Reported measurements

Task: give the experimental result for CaMnSi (P4/nmm, Z = 2, diffraction).
Answer: cell volume V 124.9 Å³, or 20.81 Å³ per atom

Q: What cell volume V has been measured for Na3Si17 (Fd-3m, 160 atoms per cell, single crystal, X-ray diffraction from)?
A: 3188 Å³, or 19.92 Å³ per atom.

Task: give the experimental result for EuTiO3 (cubic perovskite, Pm-3m, Z = 1, 300 K, synchrotron powder x-ray diffraction).
Answer: cell volume V 59.53 Å³, or 11.91 Å³ per atom

Q: What cell volume V has been measured for UPt3 (MgCd3 type, P63/mmc, 8 atoms per cell)?
A: 140.9 Å³, or 17.62 Å³ per atom.